With r2SCAN, we obtain for SrPt5Ge2 (space group Immm) a resistivity times mean free path along worst axis of 33.8 ×10⁻¹⁶ Ω m². Calculations on amorphous As–Se (38 at.% As and 62 at.% Se) with r2SCAN+rVV10 (remark: a learned potential made the glass) yield a density of 4.422 g/cm³, a Young's modulus of 14.0 GPa, a mean coordination of 2.38, a mean bond length of 2.424 Å and a formation energy of -0.0307 eV/atom. With r2SCAN+rVV10, we obtain for a rhombohedral GeTe(11-20)/cubic C(110) junction a shortest distance across of 2.05 Å. With r2SCAN+rVV10, we obtain for LiMnUSe4 (space group Imma) a mean Bader charge (Li) of 0.89 e, a mean Bader charge (Mn) of 1.19 e, a mean Bader charge (U) of 1.99 e and a mean Bader charge (Se) of -1.02 e. With r2SCAN, we obtain for VGa2O4 (space group Imma) (remark: doubtful: the average over energy may be far from the value at the Fermi level itself, and can even change the other way) a density of states within about 0.4 eV of the Fermi level of 0.321 states/eV per atom. With r2SCAN, we obtain for CaScAu2Ga2 (space group P-3m1) a resistivity times mean free path along worst axis of 16.8 ×10⁻¹⁶ Ω m². Calculations on a (100)-oriented La2PtCu surface (space group Pmc2_1) (LaCu termination above LaPt) with r2SCAN yield a work function of 3.0 eV. With HSEsol, we obtain for TlMg3Hg4Cd8S16 (space group P-42m) a calculated band gap of 0.8 eV. With r2SCAN, we obtain for Ca8In2Bi (space group Immm) a net spin moment (with spin-orbit coupling) of 0.69 μB per formula unit. With PET-OMat-S (machine-learned potential), we obtain for NbFeCoSi (space group F-43m) a lowest optical phonon at the zone centre (negative if imaginary) of 207.9 cm⁻¹. When Cu2ZnSiS4 (Pmn21) is measured, the volume is 18.26 Å³/atom (296 K, diffraction). With r2SCAN, we obtain for kesterite-type CZSiS a volume of 18 Å³ per atom. With r2SCAN, we obtain for KPuMo2O8 (space group P-3m1) a site moments (Pu) of 4.33 μB. With r2SCAN, we obtain for β-lead(II) tellurite (remark: signs depend on the cell's orientation) an electrons' part of the Pockels coefficient (r33) of 0.08 pm/V, an electrons' part of the Pockels coefficient (r13) of 0.15 pm/V, an electrons' part of the Pockels coefficient (r51) of 0.16 pm/V and an electrons' part of the Pockels coefficient (r41) of 0.00 pm/V. With vdW-DF-cx, we obtain for HfSeS (space group R3m) a barrier to sliding of 2.73 meV/Å² and a barrier to sliding, at the harder gap if there are two of 2.73 meV/Å². Calculations on the InGaSb (6.25% In)–AlSb heterointerface, pseudomorphic on InAs0.8125Sb0.1875(001) with HSE06 + spin-orbit coupling yield an electron barrier from the first layer into the second of 0.628 eV, a hole barrier from the first layer into the second of 0.496 eV, a calculated first layer's gap of 0.412 eV and a calculated second layer's gap of 1.536 eV. Calculations on LaCdPS (space group R-3m) with PBEsol yield a bulk modulus of 66 GPa. With r2SCAN+U, we obtain for BaNi(SO4)2 (space group C2/m) (at 300 K) a frequency below which heat is carried in 100 nm grains (90%) of 263 cm-1. With r2SCAN, we obtain for GaSiO3 (space group P-31m) a highest phonon frequency of 943 cm-1, a highest longitudinal phonon frequency at gamma of 942 cm-1, a mean phonon frequency of 489 cm-1, a Debye temperature of the mean phonon frequency of 939 K, a widest phonon gap of 0 cm-1 and a zero point energy of 91.0 meV/atom. Calculations on PtPdAgAl (space group P4mm) with PET-OMat-S (machine-learned potential) yield an elastic constant C44 of 61.37 GPa, a Poisson's ratio (Hill average) of 0.336, a longitudinal speed of sound in a polycrystal of 4.244 km/s, a transverse speed of sound in a polycrystal of 2.107 km/s and an elastic Debye temperature of 282.4 K. With HSE06 + spin-orbit coupling, we obtain for electrons in the conduction band of Mg2CdSeS2 (space group Cmc2_1) a highest power factor over relaxation time (300 K) of 2.0 ×10¹⁰ W/(m K² s), a highest power factor over relaxation time (600 K) of 5.4 ×10¹⁰ W/(m K² s) and a highest power factor over relaxation time (900 K) of 9.7 ×10¹⁰ W/(m K² s). With r2SCAN, we obtain for Ni3Sn (space group P63/mmc) (element: Sn) a range of the isomer shifts of ¹¹⁹Sn's sites of 0.00 mm/s and a quadrupole splitting of ¹¹⁹Sn of 0.11 mm/s. With HSE06 + spin-orbit coupling, we obtain for hole transport in V2WO8 (space group Cm) a Seebeck coefficient at 300 K (doping 1e+18 per cm³) of 644 μV/K, a Seebeck coefficient at 300 K (doping 1e+19 per cm³) of 446 μV/K, a Seebeck coefficient at 300 K (doping 1e+20 per cm³) of 250 μV/K and a Seebeck coefficient at 300 K (doping 1e+21 per cm³) of 93 μV/K. With r2SCAN+rVV10, we obtain for a trigonal PtSe2(0001)/orthorhombic CaSc2O4(001) junction (remark: this method failed a lab check: work of separation) a work of separation of 0.47 J/m². Calculations on Zn2InN (space group P1) with r2SCAN yield a formation energy of 0.0 eV per atom. With r2SCAN + spin-orbit coupling, we obtain for hole transport in ordered Hf0.875Zr0.125O2 (space group P1) a Seebeck coefficient at 300 K (doping 1e+18 per cm³) of 632 μV/K, a Seebeck coefficient at 300 K (doping 1e+19 per cm³) of 435 μV/K, a Seebeck coefficient at 300 K (doping 1e+20 per cm³) of 249 μV/K and a Seebeck coefficient at 300 K (doping 1e+21 per cm³) of 117 μV/K. With PBEsol, we obtain for Na2TlInCl4 (space group P2/m) a calculated smallest direct gap of 2.921 eV. With HSE06, we obtain for Al-site Pt in amorphous aluminum-oxygen (40 at.% Al and 60 at.% O) (remark: this method missed its lab check; a learned potential made the glass; only 2 of 6 sites gave a value) a standard deviation over sites of the vertical level above valence band (charge -1 to -2) of 0.19 eV. With HSE12, we obtain for a (10-10)-oriented Ta2RuN3 surface (space group P-62m) (t_film = 8.9 Å) a work function of 4.5 eV. Calculations on Ti3RuPd4 (space group P4/mmm) with r2SCAN yield a mean interband ε2 from 800 to 2500 nm of 20. Calculations on CaNiSn2Ge (space group I4mm) with MACE-MPA-0 (machine-learned potential) yield a lowest optical phonon at the zone centre (negative if imaginary) of 74.71 cm⁻¹. Calculations on Cmcm HfGe2(001) on I4/mmm Y2BiO2(101) with r2SCAN+rVV10 yield a work of separation of 1.36 J/m², a shortest distance across of 2.02 Å and a contact potential of 2.22 eV. With r2SCAN, we obtain for Hf2SnF11 (space group Ibam) an electron mass (along b) of 7.0 m_e, an electron mass (along c) of 7.7 m_e and an electron mass (along a) of 19 m_e.